{"formula": "Fr₅O₆At", "sg": "C2/m", "xc": "HSE06", "theoretical energy gap [eV]": 2.3}
{"formula": "B20 nickel monosilicide", "sg": "P2₁3", "case": "biaxially strained by -1% in the (001) plane", "expt.": "unstrained NiSi (Pnma): band gap = 0 eV (a metal, no gap)", "xc": "HSE06", "theoretical energy gap [eV]": 0.0}